1. CaLa2MgNi (P4/mmm): r²SCAN volume 31.4 Å³ per atom
2. Cu2NiCo3 (No. 99): r²SCAN net moment 1.03 μB per atom
3. Pb(111)/B-ended ReB2(0001): r2SCAN+rVV10 work of separation 0.88 J/m², work of adhesion (at most twice the metal's surface energy) 0.88 J/m², contact angle 28 degrees, spacing 2.63 Å
4. InVO8Se2 (No. 6): r²SCAN volume 14.1 Å³ per atom [measured: volume 13.89 Å³/atom (200 K, diffraction)]